Measurements on Ba2ZnUO6 (Fm-3m, Z = 4, experimental value quoted from Galasso) yield a conventional cell volume of 592 Å³.
By experiment, one obtains for PrAl2Zn2 (I4/mmm, 10 atoms per cell, diffraction) a conventional cell volume of 196 Å³.